{"formula": "Ca2CdP2 (Cmc21, Z = 4, 296 K, diffraction)", "source": "experimental", "conventional cell volume [Å³]": 479}
{"formula": "C3H3O5N5 (P21/c, Z = 4, 298 K, diffraction)", "source": "experimental", "conventional cell volume [Å³]": 732}
{"formula": "Ge5F12 (P21/c, Z = 2, diffraction)", "source": "experimental", "conventional cell volume [Å³]": 514}
{"formula": "VPH5O7 (P21/c, 56 atoms per cell, 293 K, diffraction)", "source": "experimental", "conventional cell volume [Å³]": 531}